At the r2SCAN level, K$_{2}$BaCu(NO$_{2}$)$_{6}$ (space group Fmmm) shows a N–O nearest-neighbor distance of 1.24 Å, a Cu–N nearest-neighbor distance of 2.02 Å, a Ba–O nearest-neighbor distance of 2.84 Å and a K–O nearest-neighbor distance of 3.10 Å. At the r2SCAN+rVV10 shifted to the HSE06 gap level, CsRbPdCl$_{4}$ (space group Pmmm) shows a static index of refraction (electronic only) of 1.69, an ion-clamped dielectric constant of 2.86, a refractive index at a wavelength of 589 nm of 1.72, a birefringence in the long-wavelength limit of 0.166, a birefringence at a wavelength of 589 nm of 0.193 and an Abbe coefficient of 27. According to r2SCAN, the 99Ru Mössbauer spectrum of Co$_{3}$RuIr$_{12}$ (space group P4/mmm) has a Ru Mössbauer isomer shift with respect to ruthenium metal of -0.16 mm/s and a Mössbauer quadrupole coupling of ruthenium of -0.02 mm/s. According to r2SCAN, Gd$_{6}$TcO$_{12}$ (space group R$\bar{3}$) has a net spin moment of 0.05 μB per atom. At the r2SCAN level, Zn3BeSe4 (space group I-42m) (remark: signs depend on the cell's orientation) shows an e14 coefficient of 0.03 C/m² and an e36 coefficient of 0.04 C/m². At the r2SCAN+rVV10 with HSE06 band edges level, a selenium interstitial in ordered Mg$_{0.5}$Zn$_{0.5}$Se (space group R3m) shows a no. of unpaired electrons for defect charge +2 of 0.00, a no. of unpaired electrons for defect charge +1 of 1 and a no. of unpaired electrons for defect charge 0 of 0.00. According to r2SCAN+rVV10, glassy Te-Ge-Se (32 at.% Ge and 8 at.% Se, balance Te) (remark: a learned potential made the glass) has a constant-volume specific heat (harmonic approximation, 100 K) of 0.183 J/g·K, a constant-volume specific heat (harmonic approximation, 150 K) of 0.208 J/g·K, a constant-volume specific heat (harmonic approximation, 200 K) of 0.219 J/g·K, a constant-volume specific heat (harmonic approximation, 250 K) of 0.224 J/g·K, a constant-volume specific heat (harmonic approximation, 300 K) of 0.227 J/g·K and a constant-volume specific heat (harmonic approximation, 400 K) of 0.231 J/g·K. According to r2SCAN, LaScGa$_{2}$ (space group Fm$\bar{3}$m) has a per-atom electron population of the occupied Ga(4s) states of 1.2, a gallium 4s band centre (filled states only, Fermi level at zero) of -6.10 eV, a per-atom electron population of the occupied Ga(4p) states of 2.1 and a gallium 4p band centre (filled states only, Fermi level at zero) of -1.92 eV. According to r2SCANh, GdPt (space group Pnma) has a ΔH$_{f}$ of -1.30 eV/atom. In the lab, GdPt (Pnma) shows a formation enthalpy of -218.6 kJ/mol, or -1.133 eV/atom (powder, direct synthesis calorimetry). According to WC, a (11-20) film of RbMgCrBr$_{6}$ (thickness ≈ 10 Å) has a VBM depth below vacuum of 6.05 eV. According to r2SCAN, EuCo2As2 (space group I4/mmm) has an average volume per atom of 16.8 Å³/atom. According to r2SCAN, PuIn3 (space group Pm-3m) has a D(E$_{F}$) with spin-orbit interaction of 0.81 per eV per atom. According to r2SCAN with spin–orbit coupling, Zr$_{2}$CoCu (space group Amm2) has an orbital moment of Co for c-axis magnetisation of 0.046 μB. At the r2SCAN with spin–orbit coupling level, holes in Ge2TeS2 (space group Cc) shows an absolute Seebeck coefficient S(T = 600 K) at doping level N = 1e+18 cm⁻³ of 666 μV/K, an absolute Seebeck coefficient S(T = 600 K) at doping level N = 1e+19 cm⁻³ of 469 μV/K, an absolute Seebeck coefficient S(T = 600 K) at doping level N = 1e+20 cm⁻³ of 277 μV/K and an absolute Seebeck coefficient S(T = 600 K) at doping level N = 1e+21 cm⁻³ of 110 μV/K. According to LDA, UAs (space group P63/mmc) (started as wurtzite) has a ΔH$_{f}$ of 0.10 eV/atom. As measured, UAs (Fm-3m) has a formation enthalpy of -234.3 kJ/mol (298.15 K, National Bureau of Standards selected thermochemical value). At the PBEsol level, GaAl$_{5}$NAs$_{5}$ (space group P3m1) shows a ΔH$_{f}$ of -0.37 eV/atom.